First-principles data

1. YWN3 (C2/c), holes: r2SCAN with spin–orbit coupling Seebeck coefficient at 900 K and a carrier concentration of 1e+18 cm⁻³ 742 μV/K, Seebeck coefficient at 900 K and a carrier concentration of 1e+19 cm⁻³ 544 μV/K, Seebeck coefficient at 900 K and a carrier concentration of 1e+20 cm⁻³ 349 μV/K, Seebeck coefficient at 900 K and a carrier concentration of 1e+21 cm⁻³ 181 μV/K
2. strontium metaniobate (P2₁/c): GW (G₀W₀@r2SCAN) computed E_gap 4.87 eV; vs experimental value: band gap = 4.18 eV (powder, UV-vis diffuse reflectance absorption edge)
3. intermetallic CoNi₂IrAl₄ (Pmmm): PBEsol minimum optical phonon frequency ω_min at the Γ point (imaginary modes negative) 126.7 1/cm, electron-phonon coupling constant λ 0.229, mean free path le of conduction electrons at 300 K 13.90 nm
4. rutile tin(IV) oxide (P4₂/mnm), -0.8% uniaxial strain along [110]: PET-OMat-S (machine-learned potential) strain energy 0.771 meV atom⁻¹, σ (uniaxial, tension positive) -2.450 GPa
5. KP₂SbSe₆ (P2₁): r2SCAN+rVV10 and r2SCAN largest thickness-shear coupling k² 3.4 %, maximum effective transverse piezoelectric coefficient e31,f 0.22 C/m², maximum energy harvesting figure of merit 0.43 GPa
6. calcium nickel silicide (CaNi₅Si₂) (Immm): r²SCAN 11 component of the elastic stiffness tensor in Voigt notation 189 GPa, 12 component of the elastic stiffness tensor in Voigt notation 95.5 GPa, 13 component of the elastic stiffness tensor in Voigt notation 96.8 GPa, 22 component of the elastic stiffness tensor in Voigt notation 288 GPa, 23 component of the elastic stiffness tensor in Voigt notation 79.1 GPa, 33 component of the elastic stiffness tensor in Voigt notation 212 GPa
7. Br₇Nb₃Po (P3m1): r2SCAN+rVV10 effective mass of holes in the a–b plane 14 mₑ, effective hole mass along the crystallographic c axis 5.2 mₑ
8. B₂₈C₆₅H₇ glass (1.862 g/cm3): r2SCAN+rVV10 (remark: a learned potential made the glass) P -2.5 GPa
9. O₈PbSe₂U (Pmc2₁), N_O, site 4c at 0.35 0.35 0.61: r2SCAN with HSE06 band edges trap level Et − Ev (3+/2+) 0.60 eV, trap depth Ec − Et (3+/2+) 2.95 eV
10. intermetallic ZrTi₂Nb₆ (C2/m): PBEsol Debye temperature derived from elastic moduli 234.7 K
11. thallium actinium telluride (TlAcTe₂) (R-3m): r2SCAN+rVV10 shifted to the HSE06 gap RI at 589 nm (polarization ⊥ c) 3.21, RI at 589 nm (along c) 3.16
12. nickel platinum palladium silicide (NiPt₂PdSi₄) (Pm): LAK DOS within ~0.2 eV of EF 0.274 states/eV per atom
13. intermetallic Hf₂PtAu (Cmmm): LDA (remark: doubtful: it includes the strain energy of another functional's geometry) E_f -0.70 eV/atom
14. sphalerite zinc telluride(331): r2SCAN+rVV10 (remark: may be polar) surface energy per unit area 0.60 J/m^2; vs experimental value: ZnTe (F-43m): surface energy = 0.56 J/m² ((110) face, fracture energy, fracture experiments)
15. C₁₄H₄O₆ (P2₁/c): r2SCAN+rVV10 effective mass of holes in the b direction 1.9 mₑ, hole eff. mass (4° from c) 3.1 mₑ, valence-band hole effective mass at an angle of 4° to the reciprocal axis a* 12 mₑ
16. Li₂Sn(OH)₆·2H₂O (P2₁/c), conduction-band electrons: HSE06 with spin–orbit coupling peak thermoelectric power factor per relaxation time at 300 K 3.0 ×10¹⁰ W/(m K² s), peak thermoelectric power factor per relaxation time at 600 K 8.3 ×10¹⁰ W/(m K² s), peak thermoelectric power factor per relaxation time at 900 K 15 ×10¹⁰ W/(m K² s)
17. zinc tungsten oxide (P2/c): PBE ε_inf 5.23
18. BaGaF5 (P212121), interstitial F, in the growth that favours it most: r2SCAN with HSE06 band edges ΔHf (EF = E_VBM + Eg/2) 1.07 eV
19. intermetallic Ca₃YAu₄ (Im-3m), Oᵢ⁰, 32-atom cell: BEEF-vdW DOS within ~0.4 eV of EF 0.598 states/eV per atom
20. AlFe₆In₄MnO₁₈ (Amm2): r2SCAN+U+rVV10 m_net per magnetic atom (spins free to rotate) 0.00 μ_B
21. Ba2SnSbO6 (Fm-3m): HSE06 computed E_gap 0.00 eV
22. Ge₂O₆Zr (C2/c), Cl_O, site 8f at 0.13 0.49 0.95: r2SCAN with HSE06 band edges trap level Et − Ev (1+/1−) 4.02 eV, trap depth Ec − Et (1+/1−) 2.03 eV
23. barium scandium phosphide (Ba₃Sc₂P₄) (Pnma): r²SCAN computed lowest direct bandgap 1.59 eV
24. zinc silicon nitride (P3m1): PBEsol (remark: doubtful) average electronic part of the relative permittivity 5.906, n∞ (orientational average) 2.430; vs experimental value: ZnSiN2 (Pna21): refractive index = 2.18 (film, at 676.4 nm, in the basal plane, TM guided mode, assumed to be n_y)
25. Be(0001) on B-ended ReB2(0001) (rhenium diboride structure): r2SCAN+rVV10 work of separation 2.12 J/m^2, work of adhesion (limited to the metal's work of cohesion) 2.12 J/m^2, wetting angle θ 86 °, vertical distance across the interface 1.61 Å
26. bismuth cadmium technetium oxide (Bi₂CdTcO₆) (R3): r²SCAN magnetic moment per atom 0.00 μB per atom
27. sodium lithium manganese chloride (Na₃Li₃MnCl₈) (R-3m): r2SCAN+U E_hull 9 meV atom⁻¹, density ρ 2.30 g cm⁻³
28. bismuth oxytelluride (I4/mmm), Li_Bi, 1 in 10: PBEsol DOS within ~0.4 eV of EF 0.225 states/eV per atom
29. lead titanium oxide (Pb₈Ti₈O₂₃) (Pm): r2SCAN+U compression modulus 63 GPa
30. intermetallic YMg₅Ag₆ (P2/m): r²SCAN mean net atomic charge of Y from Bader analysis 1.62 e, mean net atomic charge of Mg from Bader analysis 1.53 e, mean net atomic charge of Ag from Bader analysis -1.55 e
31. AuCsH₃N (C2/c): r²SCAN shortest N–H bond length 1.02 Å, shortest Au–Au bond length 3.02 Å, shortest Cs–N bond length 3.24 Å
32. PbCo2V2O8 (I41cd): r2SCAN+U mean net atomic charge of Pb from Bader analysis 1.49 e, mean net atomic charge of Co from Bader analysis 1.47 e, mean net atomic charge of V from Bader analysis 2.27 e, mean net atomic charge of O from Bader analysis -1.12 e